According to PBEsol on HSE06 bands with spin–orbit coupling, carborundum (SiC) (Imm2) (P = 2 GPa) (remark: doubtful) has an isotropically averaged hole mobility (T = 300 K) of 790.5 cm² V⁻¹ s⁻¹. Experiment gives SiC (4-layer polytype, P63mc) at ambient pressure a hole mobility of 120 cm²/(V s) (300 K, handbook's upper value for pure samples).